Crystal & Symmetry & Functional & Volume [Å³ per atom] & expt. \\
\hline
Ca2PuO5 & C2/c, No. 15 & r2SCAN+U & 15.0 & - \\
alpha-PbO2 & Pbcn & DFT (r2SCAN) & 13.7 & volume = 13.49 Å³/atom (diffraction) \\
NaBiS2 & P4/mmm, No. 123 & DFT-PBEsol & 22.4 & - \\
Sn4HfS4Se6 & P3m1 & rev-vdW-DF2 & 24.8 & - \\
Bi3InS6 & Cmc21 & r2SCAN+rVV10 & 25.2 & - \\
MgAu2GeS4 & I-4, No. 82 & DFT (r2SCAN) & 21.9 & - \\
BaAgScSeS2 & Cmcm, No. 63 & DFT (r2SCAN) & 24.0 & - \\
Ti2Pt3Zn2 & R-3m, No. 166 & DFT (r2SCAN) & 16.1 & - \\
Pb2(AsF6)(HF2)F2 & P-1, No. 2 & r2SCAN+rVV10 & 13.2 & - \\
TiTa2W3 & P2/m, No. 10 & EAM (force field) & 16.8 & - \\
Ba6MgZnSe8 & R32 & r2SCAN+rVV10 & 32.5 & - \\
La2FeAl3 & P63/mmc & DFT (r2SCAN) & 21.6 & - \\
MnAgAu4 & P4/mmm & DFT (r2SCAN) & 17.2 & - \\
Mg6AgGa2 & C2/m, No. 12 & DFT (r2SCAN) & 19.6 & - \\
NbPtS2Se2 & Pm & rev-vdW-DF2 & 20.4 & - \\
Sc4Ti2Sn3C3 & C2/c, No. 15 & DFT (r2SCAN) & 16.9 & - \\